DFT results

| formula | space group | system | measured | method | result |
|---|---|---|---|---|---|
| OsGd2O7 | P-1 | - | - | a learned potential, on a structure that the potential relaxed and DFT didn't | volume by a learned potential, on a structure that it relaxed and DFT didn't 14.21 Å³ per atom; formation energy by a learned potential, on a structure that it relaxed and DFT didn't -2.265 eV per atom; energy above rivals by a learned potential, on a structure that it relaxed and DFT didn't 109 meV per atom |
| Ga2InP2As | P3m1 | - | - | PET-OMat-S (machine-learned potential) | elastic constant C44 32.16 GPa; Poisson's ratio (Hill average) 0.259; Vickers hardness (empirical estimate) 5.451 GPa; longitudinal speed of sound in a polycrystal 4.928 km/s; transverse speed of sound in a polycrystal 2.812 km/s; elastic Debye temperature 323.9 K |
| Sc2Sr3O5Cl2 | I4/mmm | - | - | r2SCAN+rVV10 | volume 16.4 Å³/atom |
| SnLaNaSe4 | Ama2 | - | - | PBEsol, on the structure from r2SCAN+rVV10 | electronic permittivity in PBEsol 7.89 |
| HfCaN2 | I41/amd | - | - | HSE06 hybrid DFT | calculated band gap 1.08 eV |
| Co3IrC | Pm-3m | - | - | DFT (PBE) | formation energy 0.27 eV/atom |
| Ga2AlSb3 | I-4m2 | - | - | DFT (PBEsol) | volume 28.8 Å³/atom |
| LiTlCl4 | I-4 | - | - | r2SCAN+rVV10 | density 3.69 g/cm³; energy above competing phases 51 meV/atom; cohesive energy 2.82 eV/atom |
| B1 TiC | - | (001) plane strained biaxially by +1.6%, remaining dimensions unchanged | unstrained TiC (Fm-3m): resistivity = 70 μΩ cm (ceramic, 293 K); unstrained TiC (face-centred cubic, Fm-3m): resistivity = 68 μΩ cm (298 K) | r2SCAN meta-GGA | resistivity from phonons at 300 K (in the basal plane) 14.19 μΩ cm; resistivity from phonons at 300 K (along c) 13.08 μΩ cm; electron-phonon coupling constant λ 0.223; electrons' mean free path at 300 K 19.72 nm |
| CuScS2 | P3m1 | -0.8% [0001] uniaxial strain | unstrained CuScS2 (P3m1): smallest direct gap = 2.3 eV (optical absorption) | GW (G0W0@LDA) | calculated smallest direct gap 2.637 eV |
| AlIn4CsTe8 | C2/m | - | - | r2SCAN+rVV10 | magnetic moment 0.00 μB/atom |
| SrAs | P-62m | - | - | PET-OMAD-S (machine-learned potential) | elastic constant C44 27.63 GPa; Poisson's ratio (Hill average) 0.266; longitudinal speed of sound in a polycrystal 3.965 km/s; transverse speed of sound in a polycrystal 2.238 km/s; elastic Debye temperature 238.8 K |
| Fe2NiNa2O5 | C2/m | - | - | r2SCAN+U | density 4.85 g/cm³; energy above competing phases 49 meV/atom |
| AgNiF6 | P-1 | - | - | r2SCAN+U | density 4.74 g/cm³ |
| VMg2O3 | C2/m | - | - | r2SCAN meta-GGA | density 4.30 g/cm³; energy above competing phases 19 meV/atom |
| wurtzite-stannite MnCu2SiSe4 | - | - | - | r2SCAN meta-GGA | magnetic moment 0.00 μB/atom |
| graphite (C) | P63/mmc | - | volume = 8.82 Å³/atom (diffraction) | rev-vdW-DF2 | volume 8.7 Å³/atom |
| Rb2Ta2O3F6 | P-3m1 | - | - | HSE06 hybrid DFT | formation energy -3.20 eV/atom |
| Pb3Ba | R-3m | under +1.5% shear between [0001] and [11-20] | - | r2SCAN meta-GGA | mean distance to the nearest neighbour 3.373 Å; shortest distance from Ba to its first shell of neighbours 3.692 Å; longest distance from Ba to its first shell of neighbours 3.787 Å |
| NaBeSi2P | P3m1 | - | - | r2SCAN meta-GGA | static dielectric constant 14.2 |
| FeB2 | P6/mmm | - | - | r2SCAN meta-GGA | shear modulus 124 GPa; Young's modulus 312 GPa |
| InBSbP | P3m1 | - | - | r2SCAN meta-GGA | formation energy -0.05 eV/atom |
| SnNi2Ti | Fm-3m | lattice fixed to that of ScNi2Sn | - | MS2 | magnetic moment 0.00 μB/atom |
| Al3PbTe4 | P-3m1 | - | - | r2SCAN+rVV10 | density 5.01 g/cm³; energy above competing phases 65 meV/atom; cohesive energy 3.43 eV/atom |